Simulation summary

## RuTaO4 (space group I4_1md)
r2SCAN meta-GGA results
mean atomic volume: 11.2 A^3/atom

## Cs3WF8 (space group I-42m)
r²SCAN+U results
magnetisation μ0M: 0.050 T

## β-Mg2V2O7, molybdenum atom occupying a vanadium lattice site (Mo_V), on the 2i (0.46, 0.15, 0.36) site
r²SCAN with HSE06 band edges results
remark: further charges may be stable
(+/0) CTL above the VBM: 3.14 eV

## Nb3B4 (space group Immm), dilute lanthanum atom occupying a niobium lattice site (LaNb)
r2SCAN meta-GGA results
solution enthalpy at the solid solubility limit: 3.97 eV
volume difference relative to the pure host: 13.8 Å³ per solute atom

## CdI2-type TiCl2, (11-21) facet, terminated by half a layer of Cl, with half a layer of Ti, half a layer of Cl and Cl beneath
r²SCAN+U+rVV10 results
outward relaxation of surface Cl atoms relative to the slab center: 0.05 angstrom

## Sc9In2Al (space group P4/mmm)
r2SCAN meta-GGA results
principal component of the electric field gradient at the indium site: 0.64 ×10²¹ V/m²
electric field gradient asymmetry η at the indium nucleus: 0.00
modulus of the indium nuclear quadrupole coupling e²Qq/h: 11.9 MHz
position of the highest-frequency peak in the indium NQR spectrum: 1.98 MHz
principal component of the electric field gradient at the aluminum site: -0.26 ×10²¹ V/m²
electric field gradient asymmetry η at the aluminum nucleus: 0.00

## ScNi4As2 (space group P42/mnm), pH: 7
a Pourbaix diagram (r²SCAN, with tabulated energies of ions and oxides) results
aqueous decomposition free energy ΔG_pbx at 0 V and pH 7: 0.43 eV/atom
atomic fraction lost to dissolution or gas evolution at pH 7 and 0 V (excluding O and H): 0.00 %
volume ratio of oxygen-containing solid products to the parent phase at pH 7 and 0 V: 0.3

## ordered Hg0.75Zn0.25Se (space group R3m), (11-20) plane strained biaxially by -1%
MACE-MPA-0 (machine-learned potential) results
remark: without LO-TO splitting
maximum zone-center phonon frequency (no LO-TO splitting): 199 cm⁻¹

## LaY3Fe4C4 (space group I4mm)
HISS results
density of states within about 0.4 eV of the Fermi energy: 0.412 states/eV per atom

## CoMn7 (space group Fm-3m), at the lattice parameters of CoNi7
r2SCAN meta-GGA results
magnetization M: 0.76 μ_B/atom

## RbLi4Ag3Cl12 (space group Im-3)
r2SCAN meta-GGA results
average Bader volume of Rb: 25.4 Å^3
average Bader volume of Li: 3.7 Å^3
average Bader volume of Ag: 18.2 Å^3
average Bader volume of Cl: 28.2 Å^3

## Mg2ZnAs2 (space group P3m1)
Boltzmann equation in r²SCAN+rVV10 results
off-diagonal fraction κOD/κL at 300 K (BTE, r2SCAN): 9.99 %
ratio of largest to smallest principal lattice thermal conductivity at 300 K from the phonon Boltzmann equation at the r²SCAN level: 1.66
lattice thermal conductivity along the least conductive direction at 300 K (BTE, r2SCAN): 1.43 W/mK
r2SCAN BTE mode-averaged phonon linewidth normalized by frequency at 300 K: 3.56 %
directionally averaged lattice thermal conductivity κL at 300 K from the r2SCAN phonon BTE: 2.07 W/mK

## Ag2FeGaO4 (space group P-3m1)
r²SCAN+U results
average Bader charge of Ag: 0.53 e
average Bader charge of Fe: 1.92 e
average Bader charge of Ga: 1.99 e
average Bader charge of O: -1.24 e

## SrAs2O6 (space group P6_3/mcm)
r2SCAN meta-GGA results
mean atomic volume: 12.5 A^3/atom

## ScCoBC (space group P4/nmm)
r2SCAN meta-GGA results
volume-normalized absorption cross section of a small nanosphere in water (400–700 nm): 17 μm²/μm³
volume-normalized absorption cross section of a small nanosphere in water (700–1350 nm): 6.2 μm²/μm³

## Zn7Ge(SH)12Cl4 (space group C2)
HSE06 hybrid DFT results
calculated min. direct gap: 4.41 eV
bandgap calculated with spin–orbit coupling (SOC): 4.39 eV